Calculated properties

GeSi₂ (I4₁/amd, #141) | DFT-r2SCAN | density: 3.41 g/cm³ | energy above competing phases: 9 meV/atom | cohesive energy: 4.40 eV/atom
Na(110) in contact with wurtzite-structured AlN(10−10) | r2SCAN+rVV10 (remark: this method failed its lab check) | work of separation: 0.97 J/m² | work of adhesion (at most twice the metal's surface energy): 0.53 J/m² | contact angle: 0 degrees
TaNiSi (P-62m, #189) | PBEsol+DMFT | largest lasting moment of a d shell in the paramagnet: 0.054 μB | largest instantaneous moment of a d shell: 1.017 μB
amorphous Y2O3, interstitial N, mean over sites | DFT-HSE06 (remark: this method missed its lab check; a learned potential made the glass) | vertical level above valence band (charge -3 to -2): 1.36 eV | vertical level below conduction band (charge -3 to -2): 3.79 eV
Na₃Cr₂NpSe₆ (C2/m, #12) | DFT-r2SCAN | energy above hull: 35 meV/atom | cohesive energy: 3.78 eV/atom | density: 5.38 g/cm³ | formation energy with spin-orbit coupling: -1.286 eV/atom
Y₃Cu₂In (P4/mmm, #123) | DFT-r2SCAN | colour CIELAB (L*): 73 | colour CIELAB (a*): 2 | colour CIELAB (b*): -2 | colour CIELAB (C*): 2
film of tetragonal BaO₂(001) on tetragonal MgSiAs₂(001) | r2SCAN+rVV10 | work of separation: 0.24 J/m² | shortest distance across: 2.89 Å | interface dipole: -0.31 eV
Ca₂Ni₂Sn₃ (C2/m, #12) | DFT-r2SCAN | wavelength (dip in reflectance): 440 nm | reflectance (dip in reflectance): 43 %
Fr₂RbBiH₅F (I4mm, #107) | LAK (remark: doubtful: it includes the strain energy of another functional's geometry) | energy of mixing from Fr2RbBiF6 and Fr2RbBiH6 in the Fm-3m structure: -12.53 meV/atom
FeSn(PO₄)₂ (P2₁/m, #11) | r2SCAN+U | rms displacement at 298 K (Fe, a): 0.087 Å | rms displacement at 298 K (Fe, b): 0.085 Å | rms displacement at 298 K (Fe, c): 0.085 Å | rms displacement at 298 K (Sn, a): 0.068 Å | rms displacement at 298 K (Sn, b): 0.067 Å | rms displacement at 298 K (Sn, c): 0.069 Å
CeHf3O8 (P1) | DFT-r2SCAN | specific heat at 300 K: 0.294 J/(g K)
CsCuScCl₅ (C2/c, #15) | r2SCAN+rVV10 | mean Bader basin volume (Cs): 36.3 Å³ | mean Bader basin volume (Cu): 15.3 Å³ | mean Bader basin volume (Sc): 9.8 Å³ | mean Bader basin volume (Cl): 31.1 Å³
La₆AgIn₅ (Cmmm, #65) | DFT-r2SCAN | interband ε2 (3 eV): 10 | interband ε2 (5 eV): 5.3
kotoite-type trimagnesium diborate, O self-interstitial (Oᵢ), at the allowed chemical potentials that minimize its formation energy | r2SCAN with HSE06 band edges | formation energy with Fermi level at valence band top (charge +1): 2.12 eV | formation energy with Fermi level at valence band top (charge 0): 3.27 eV | formation energy with Fermi level at valence band top (charge -1): 6.97 eV | formation energy with Fermi level at valence band top (charge -2): 10.25 eV
Nd₃UO₆Cl₃ (P6₃/m, #176), 300 K | DFT-r2SCAN | median free path (heat carriers): 12 nm | median speed (heat carriers): 2.3 km/s | median lifetime (heat carriers): 5.5 ps
C17H9ClO3 (P-1) | r2SCAN+rVV10 | electrons per atom (filled shells, Cl 3p): 5.0 | band centre from the valence band top (filled shells, Cl 3p): -3.13 eV
Fe6Si (R-3m) | DFT-PBEsol | current weighted mean free path at 300 K: 5.5 nm | currents spin polarisation towards the majority: 18 %
Sr₃CuRhO₆ (C2/c, #15) | DFT-r2SCAN | site moments (Cu): 0.59 μB | site moments (Rh): -0.49 μB
C₁₂H₈O₃S (P-1, #2) | r2SCAN + spin-orbit coupling | valence spin splitting: 0.00 meV | valence spin splitting coefficient α: 0.00 eV Å | conduction spin splitting: 0.00 meV | conduction spin splitting coefficient α: 0.00 eV Å
LaSn₂ (Cmmm, #65) | DFT-r2SCAN | electrons per atom (filled shells, La 5d): 2.3 | band centre from the Fermi level (filled shells, La 5d): -2.01 eV | electrons per atom (filled shells, La 4f): 0.1 | band centre from the Fermi level (filled shells, La 4f): -1.21 eV | electrons per atom (filled shells, Sn 5s): 1.4 | band centre from the Fermi level (filled shells, Sn 5s): -6.91 eV
ReO3-type tungstia, under +4.5% shear between [001] and [110] | DFT-PBEsol | computed band gap: 0.52 eV; vs expt.: unstrained WO3 (P21/c): band gap = 2.6 eV
SnSi₃ (Cm, #8), +3% biaxial (001) strain at constant perpendicular cell length | DFT-r2SCAN | computed band gap: 0.56 eV
CaAu2F8 (I422) | DFT-r2SCAN | shear modulus: 18.3 GPa | Young's modulus: 47.7 GPa | Poisson ratio: 0.30 | density: 5.87 g/cm³ | hydrostatic bulk modulus: 39.2 GPa | universal anisotropy index: 0.54
MoNi₈ (I4/mmm, #139), neutral interstitial H (Hᵢ), 27-atom cell, Mo-rich growth conditions | r2SCAN+rVV10 (remark: doubtful: it includes the strain energy of another functional's geometry) | formation energy: -0.06 eV
Y₂Ni₃CuP₄ (P-4m2, #115) | DFT-r2SCAN | states at the Fermi level per eV per atom of its element (Y 4d): 0.25 | states at the Fermi level per eV per atom of its element (Ni 3d): 0.39 | states at the Fermi level per eV per atom of its element (Cu 3d): 0.11 | states at the Fermi level per eV per atom of its element (P 3p): 0.23
Ta₄NiGe (I422, #97) | DFT-r2SCAN | bulk modulus: 226 GPa
Ti4AlSi7 (I-4m2) | DFT-r2SCAN | absorption of a small sphere in water (400 to 700 nm): 9.6 μm²/μm³ | absorption of a small sphere in water (700 to 1350 nm): 3.7 μm²/μm³
La2Pd6Ga (P-3m1) | DFT-r2SCAN | elastic constant (C11): 187 GPa | elastic constant (C12): 84.2 GPa | elastic constant (C13): 88.1 GPa | elastic constant (C33): 156 GPa | elastic constant (C44): 28.2 GPa | elastic constant (C14): 10.0 GPa
K₂Ce(PO₄)₂ (I4₁/amd, #141) | r2SCANh | computed band gap: 2.77 eV; vs expt.: K2Ce(PO4)2 (P21/c): band gap = 2.46 eV (optical absorption)
Ga3W on amorphous SiO2 | r2SCAN with HSE06 band edges (remark: a learned potential made the glass; doubtful) | hole barrier: 4.93 eV
RbPuMo₂O₈ (P-3m1, #164) | r2SCAN+U | formation energy: -2.42 eV/atom
K₂Na₂TlHg₂VS₈ (P2, #3) | r2SCAN+rVV10 | net magnetic moment: 0.00 μB/atom